First-principles data

BeHgZn2Te4 in R3m
functional: PET-OMAD-S (machine-learned potential)
c44: 16.23 GPa
ν_VRH: 0.324
longitudinal sound velocity vl (polycrystalline): 3.408 km/s
transverse wave speed cT in a polycrystalline solid: 1.738 km/s
Debye temperature ΘD from the average sound velocity: 190.8 K

Na₄BaP₂ in R3̄m, no. 166
functional: PET-OMat-S+D3(BJ) (machine-learned potential)
c44: 18.38 GPa
ν_VRH: 0.226
longitudinal sound velocity vl (polycrystalline): 4.612 km/s
transverse wave speed cT in a polycrystalline solid: 2.744 km/s
Debye temperature ΘD from the average sound velocity: 311.9 K

ordered CuIn₀.₅Al₀.₅S₂ in I4̄2m, no. 121
functional: PET-OMAD-S (machine-learned potential)
c44: 38.45 GPa
ν_VRH: 0.346
longitudinal sound velocity vl (polycrystalline): 5.233 km/s
transverse wave speed cT in a polycrystalline solid: 2.538 km/s
Debye temperature ΘD from the average sound velocity: 316.5 K

Zr₄MoCo in I422, no. 97
functional: PET-OMat-S (machine-learned potential)
c44: 2.75 GPa
ν_VRH: 0.466

Cs₂ScI₅ in P4/mmm, no. 123
functional: PET-OMAD-S (machine-learned potential)
c44: 1.86 GPa
ν_VRH: 0.315
longitudinal sound velocity vl (polycrystalline): 1.856 km/s
transverse wave speed cT in a polycrystalline solid: 0.965 km/s
Debye temperature ΘD from the average sound velocity: 88.89 K

Fe₆GaGe in P4/mmm, no. 123
functional: MACE-MPA-0 (machine-learned potential)
c44: 106.7 GPa
ν_VRH: 0.343
longitudinal sound velocity vl (polycrystalline): 5.362 km/s
transverse wave speed cT in a polycrystalline solid: 2.621 km/s
Debye temperature ΘD from the average sound velocity: 380.4 K

BaHTeI in P63mc
functional: DFT-PBEsol
c44: 8.89 GPa

W4AgRhAl6 in P-3m1
functional: PET-OMat-S (machine-learned potential)
c44: 50.14 GPa
ν_VRH: 0.344
longitudinal sound velocity vl (polycrystalline): 5.004 km/s
transverse wave speed cT in a polycrystalline solid: 2.438 km/s
Debye temperature ΘD from the average sound velocity: 330.7 K

Ti₂TaMoNi₂ in P4mm, no. 99
functional: PET-OMat-S (machine-learned potential)
c44: 26.57 GPa
ν_VRH: 0.386
longitudinal sound velocity vl (polycrystalline): 4.852 km/s
transverse wave speed cT in a polycrystalline solid: 2.092 km/s
Debye temperature ΘD from the average sound velocity: 287.5 K

TaAgNi₂ in I4/mmm, no. 139
functional: MACE-MPA-0 (machine-learned potential)
c44: 116.1 GPa
ν_VRH: 0.344
longitudinal sound velocity vl (polycrystalline): 4.835 km/s
transverse wave speed cT in a polycrystalline solid: 2.361 km/s
Debye temperature ΘD from the average sound velocity: 325.8 K

rutile (TiO₂)
functional: rigid-ion Morse (force field)
c44: 134.8 GPa
ν_VRH: 0.257
measured: C44 124 GPa, Poisson's ratio 0.28 (rutile)

ordered Sn₀.₅Ge₁.₅SiN₄ in R3m, no. 160
functional: PET-OMat-S (machine-learned potential)
c44: 130.1 GPa
ν_VRH: 0.220
hardness (Vickers, empirical estimate): 23.28 GPa
longitudinal sound velocity vl (polycrystalline): 8.551 km/s
transverse wave speed cT in a polycrystalline solid: 5.122 km/s
Debye temperature ΘD from the average sound velocity: 778.2 K

Ba2AuP in I4/mmm
functional: DFT-PBEsol
c44: 22.24 GPa
ν_VRH: 0.259
longitudinal sound velocity vl (polycrystalline): 3.273 km/s
transverse wave speed cT in a polycrystalline solid: 1.866 km/s
Debye temperature ΘD from the average sound velocity: 201.2 K

LaAlH₆ in R3̄m, no. 166
functional: DFT-r2SCAN
c44: 10.67 GPa
ν_VRH: 0.304

C₆H₁₈B₃Cl₆N₃Si₃ in R3c, no. 161
functional: SevenNet-0+D3(BJ) (machine-learned potential)
c44: 5.73 GPa
ν_VRH: 0.272

Cd₃Hg₃S₂Se₄ in P3m1, no. 156
functional: Stillinger-Weber (force field)
c44: 23.96 GPa
ν_VRH: 0.295
longitudinal sound velocity vl (polycrystalline): 3.682 km/s
transverse wave speed cT in a polycrystalline solid: 1.984 km/s
Debye temperature ΘD from the average sound velocity: 220.1 K

In3Ga3Al2Sb8 in R3m
functional: DFT-PBEsol
c44: 22.47 GPa
ν_VRH: 0.280
hardness (Vickers, empirical estimate): 3.725 GPa
longitudinal sound velocity vl (polycrystalline): 3.900 km/s
transverse wave speed cT in a polycrystalline solid: 2.157 km/s
Debye temperature ΘD from the average sound velocity: 227.9 K

SrPdO₃ in P6₃22, no. 182
functional: SevenNet-l3i5 (machine-learned potential)
c44: 36.90 GPa
ν_VRH: 0.305
longitudinal sound velocity vl (polycrystalline): 5.140 km/s
transverse wave speed cT in a polycrystalline solid: 2.721 km/s
Debye temperature ΘD from the average sound velocity: 359.6 K

FeCo₃ in I4/mmm, no. 139
functional: SevenNet-l3i5 (machine-learned potential)
c44: 145.1 GPa
ν_VRH: 0.304

WRu₅Al₄ in P4/mmm, no. 123
functional: PET-OMat-S (machine-learned potential)
c44: 120.0 GPa
ν_VRH: 0.302
longitudinal sound velocity vl (polycrystalline): 5.907 km/s
transverse wave speed cT in a polycrystalline solid: 3.144 km/s
Debye temperature ΘD from the average sound velocity: 435.1 K

PbZnTe2 in P3m1
functional: rVV10
c44: 5.98 GPa
ν_VRH: 0.318

AgCu₂AsSe₄ in P4̄2m, no. 111
functional: MACE-MPA-0 (machine-learned potential)
c44: 6.31 GPa
ν_VRH: 0.067
longitudinal sound velocity vl (polycrystalline): 1.654 km/s
transverse wave speed cT in a polycrystalline solid: 1.127 km/s
Debye temperature ΘD from the average sound velocity: 123.1 K

ordered Cd₀.₂₅Hg₀.₂₅Zn₀.₅Se in P4̄2m, no. 111
functional: Stillinger-Weber (force field)
c44: 26.98 GPa
ν_VRH: 0.309
longitudinal sound velocity vl (polycrystalline): 3.856 km/s
transverse wave speed cT in a polycrystalline solid: 2.026 km/s
Debye temperature ΘD from the average sound velocity: 230.0 K

ScZn2Al in P4/mmm
functional: PET-OMat-S (machine-learned potential)
c44: 67.64 GPa
ν_VRH: 0.246
longitudinal sound velocity vl (polycrystalline): 5.365 km/s
transverse wave speed cT in a polycrystalline solid: 3.112 km/s
Debye temperature ΘD from the average sound velocity: 400.0 K

MgGeO₃ in R32, no. 155
functional: PET-OMat-S (machine-learned potential)
c44: 88.72 GPa
ν_VRH: 0.269
longitudinal sound velocity vl (polycrystalline): 7.791 km/s
transverse wave speed cT in a polycrystalline solid: 4.381 km/s
Debye temperature ΘD from the average sound velocity: 673.1 K
measured: MgGeO3 (ilmenite structure, R-3): longitudinal speed of sound 7.97 km/s (polycrystal), transverse speed of sound 4.21 km/s (polycrystal)

TiV₃In₂B₂ in P3m1, no. 156
functional: SevenNet-0 (machine-learned potential)
c44: 46.62 GPa
ν_VRH: 0.328
longitudinal sound velocity vl (polycrystalline): 5.247 km/s
transverse wave speed cT in a polycrystalline solid: 2.654 km/s
Debye temperature ΘD from the average sound velocity: 362.4 K

Ti₂AgAl₃ in R3̄m, no. 166
functional: EAM (force field)
remark: doubtful: it relaxed to a cell whose proportions differ from the given one's by over 8%
c44: 29.22 GPa
ν_VRH: 0.352
longitudinal sound velocity vl (polycrystalline): 5.134 km/s
transverse wave speed cT in a polycrystalline solid: 2.455 km/s
Debye temperature ΘD from the average sound velocity: 316.1 K

Mn₅Au in P6̄2m, no. 189
functional: SevenNet-l3i5 (machine-learned potential)
c44: 28.28 GPa
ν_VRH: 0.143
longitudinal sound velocity vl (polycrystalline): 2.767 km/s
transverse wave speed cT in a polycrystalline solid: 1.786 km/s
Debye temperature ΘD from the average sound velocity: 236.4 K

Sc6Sn2O in P-3m1
functional: MACE-MPA-0 (machine-learned potential)
c44: 43.19 GPa
ν_VRH: 0.259
longitudinal sound velocity vl (polycrystalline): 5.336 km/s
transverse wave speed cT in a polycrystalline solid: 3.045 km/s
Debye temperature ΘD from the average sound velocity: 370.8 K

β-BaZrP₂O₈
functional: DFT-PBEsol
c44: 42.94 GPa
ν_VRH: 0.257
longitudinal sound velocity vl (polycrystalline): 5.674 km/s
transverse wave speed cT in a polycrystalline solid: 3.247 km/s
Debye temperature ΘD from the average sound velocity: 436.0 K

ordered Mg₀.₅Hg₀.₅SnAs₂ in I4̄, no. 82
functional: DFT-PBEsol
c44: 30.08 GPa
ν_VRH: 0.317
longitudinal sound velocity vl (polycrystalline): 3.809 km/s
transverse wave speed cT in a polycrystalline solid: 1.970 km/s
Debye temperature ΘD from the average sound velocity: 216.6 K

Zr₂V₄TaMoGe₄ in I4mm, no. 107, at the lattice parameters of Zr₂Ti₄TaMoGe₄
functional: PET-OMAD-S (machine-learned potential)
c44: 66.47 GPa
ν_VRH: 0.361
longitudinal sound velocity vl (polycrystalline): 4.819 km/s
transverse wave speed cT in a polycrystalline solid: 2.245 km/s
Debye temperature ΘD from the average sound velocity: 295.9 K